First-principles data

| formula | space group | case | method | result | expt. |
|---|---|---|---|---|---|
| Hf₃WAl₂C₂ | No. 156 | same cell size and shape as Ti₃WAl₂C₂ | GGA-PBEsol | mean NN distance 2.283 Å; Hf-site bond length averaged over the 3 nearest neighbours 2.157 Å | - |
| YSc₄N₅ | No. 166 | (0001) plane strained biaxially by -4.5%, remaining dimensions unchanged | GGA-PBEsol | mean NN distance 2.198 Å; shortest N nearest-neighbour distance 2.186 Å; distance from nitrogen to the furthest atom in its first coordination sphere 2.297 Å | - |
| Pb₄SnTe₅(112̄0) | No. 166 | thickness t = 6.8 Å | r²SCAN | mean NN distance 3.084 Å; slab thickness d between the centres of the outermost atoms 4.531 Å; shortest interatomic distance d_min 3.009 Å | - |
| cubic indium nitride(110) | - | thickness t = 8.9 Å | GGA-PBE | mean NN distance 2.142 Å; slab thickness d between the centres of the outermost atoms 7.254 Å; shortest interatomic distance d_min 2.084 Å | - |
| VW3S4Se4 | P3m1 | on the lattice of TaW3S4Se4 | PBE+D3(BJ) | mean NN distance 2.444 Å; V-site bond length averaged over the 6 nearest neighbours 2.423 Å | - |
| Li2RhGa | F-43m | on the lattice of Li2AuGa | GGA-PBEsol | mean NN distance 2.658 Å; Rh-site bond length averaged over the 8 nearest neighbours 2.658 Å | - |
| AgCuF4 | P21/c | (001) surface, 11.4 Å film | GGA-PBE | mean NN distance 1.913 Å; slab thickness d between the centres of the outermost atoms 10.40 Å; shortest interatomic distance d_min 1.844 Å | - |
| yttrium diboride | No. 191 | same cell size and shape as ScB₂ | GGA-PBEsol | mean NN distance 2.039 Å; Y-site bond length averaged over the 12 nearest neighbours 2.508 Å | - |
| WSn₂(0001) | No. 180 | thickness t = 7.5 Å | GGA-PBE | mean NN distance 2.827 Å; slab thickness d between the centres of the outermost atoms 5.366 Å; shortest interatomic distance d_min 2.706 Å | - |
| Li₅Bi(101̄0) | No. 155 | thickness t = 6.1 Å | GGA-PBE | mean NN distance 2.831 Å; slab thickness d between the centres of the outermost atoms 5.965 Å; shortest interatomic distance d_min 2.623 Å | - |
| AgCuAl | Imm2 | (100) surface, 6.0 Å film | r²SCAN | mean NN distance 2.530 Å; slab thickness d between the centres of the outermost atoms 4.501 Å; shortest interatomic distance d_min 2.429 Å | - |
| Cu3TaSe4 | P-43m | on the lattice of Cu3VSe4 | GGA-PBEsol | mean NN distance 2.414 Å; Ta-site bond length averaged over the 4 nearest neighbours 2.448 Å | - |
| titanium monosilicide | - | (100) slab, thickness ~7 Å, Zr replacing the outermost Ti atoms | GGA-PBEsol | mean NN distance 2.659 Å; thickness d from the bottommost to the topmost atom 5.786 Å; nearest-neighbor distance between a substituted site and the rest of the film 2.725 Å | - |
| HfZrGe₂O₈ | No. 115 | same cell size and shape as HfZrTi₂O₈ | GGA-PBE | mean NN distance 1.977 Å; Ge-site bond length averaged over the 4 nearest neighbours 1.955 Å | - |
| Li₃In₂ | No. 166 | sheared by +1.5% between the [11̄00] and [0001] axes | GGA-PBEsol | mean NN distance 2.815 Å; shortest Li nearest-neighbour distance 2.771 Å; distance from lithium to the furthest atom in its first coordination sphere 3.281 Å | - |
| ceria (CeO₂) | - | (001) plane strained biaxially by +1.5%, remaining dimensions unchanged | r²SCAN | mean NN distance 2.377 Å; shortest O nearest-neighbour distance 2.377 Å; distance from oxygen to the furthest atom in its first coordination sphere 2.377 Å | - |
| cadmium telluride | - | ε = +3% along [001], all other strain components zero | GGA-PBEsol | mean NN distance 2.844 Å; shortest Cd nearest-neighbour distance 2.844 Å; distance from cadmium to the furthest atom in its first coordination sphere 2.844 Å | - |
| PdSbS | No. 198 | same cell size and shape as NiSbS | GGA-PBEsol | mean NN distance 2.391 Å; Pd-site bond length averaged over the 6 nearest neighbours 2.441 Å | - |
| NaCl-type barium sulfide | - | (001) plane strained biaxially by +2.4%, remaining dimensions unchanged | GGA-PBEsol | mean NN distance 3.175 Å; shortest Ba nearest-neighbour distance 3.175 Å; distance from barium to the furthest atom in its first coordination sphere 3.251 Å | - |
| ZrWC | No. 156 | same cell size and shape as TiWC | GGA-PBEsol | mean NN distance 2.103 Å; Zr-site bond length averaged over the 3 nearest neighbours 2.177 Å | - |
| SrAgTeF | P4/nmm | - | GGA-PBEsol | mean NN distance 2.682 Å; lattice constant a 4.297 Å; Sr-site bond length averaged over the 4 nearest neighbours 2.514 Å | a = 4.34 Å |
| zinc germanium nitride | No. 166 | (0001) plane strained biaxially by +2.4%, remaining dimensions unchanged | GGA-PBEsol | mean NN distance 2.109 Å; shortest Ge nearest-neighbour distance 2.064 Å; distance from germanium to the furthest atom in its first coordination sphere 2.064 Å | - |
| MgLuLi₂(110) | No. 225 | thickness t = 10.0 Å | GGA-PBE | mean NN distance 2.988 Å; slab thickness d between the centres of the outermost atoms 8.673 Å; shortest interatomic distance d_min 2.863 Å | - |
| Pb₃SSeTe(112̄0) | No. 156 | thickness t = 4.4 Å | GGA-PBE | mean NN distance 2.826 Å; slab thickness d between the centres of the outermost atoms 2.469 Å; shortest interatomic distance d_min 2.726 Å | - |
| zinc-blende AlAs | F-43m | (110) surface, 10.1 Å film | GGA-PBE | mean NN distance 2.464 Å; slab thickness d between the centres of the outermost atoms 8.551 Å; shortest interatomic distance d_min 2.443 Å | - |
| rubidium sulfide | No. 225 | same cell size and shape as Rb₂Se | r²SCAN | mean NN distance 3.487 Å; S-site bond length averaged over the 8 nearest neighbours 3.487 Å | - |
| GeSc₂SeTe₃(100) | No. 44 | thickness t = 8.6 Å | GGA-PBEsol | mean NN distance 2.683 Å; slab thickness d between the centres of the outermost atoms 6.468 Å; shortest interatomic distance d_min 2.505 Å | - |
| ilmenite-type nickel titanate(0001) | - | thickness t = 18.4 Å | GGA-PBE | mean NN distance 1.900 Å; slab thickness d between the centres of the outermost atoms 16.27 Å; shortest interatomic distance d_min 1.795 Å | - |
| VWN₂(100) | No. 44 | thickness t = 8.4 Å | r²SCAN | mean NN distance 2.050 Å; slab thickness d between the centres of the outermost atoms 6.849 Å; shortest interatomic distance d_min 1.964 Å | - |
| CrB-type NbB | Cmcm | +3.38% shear strain between [010] and [001] | GGA-PBEsol | mean NN distance 2.115 Å; shortest B nearest-neighbour distance 1.846 Å; distance from boron to the furthest atom in its first coordination sphere 1.912 Å | - |
| zinc-blende boron phosphide | No. 216 | (111) plane strained biaxially by -4.5%, remaining dimensions unchanged | GGA-PBEsol | mean NN distance 1.890 Å; shortest P nearest-neighbour distance 1.890 Å; distance from phosphorus to the furthest atom in its first coordination sphere 1.931 Å | - |
| Ag₂CuRu | No. 156 | same cell size and shape as Ag₂CuAl | GGA-PBEsol | mean NN distance 2.642 Å; Ru-site bond length averaged over the 12 nearest neighbours 2.755 Å | - |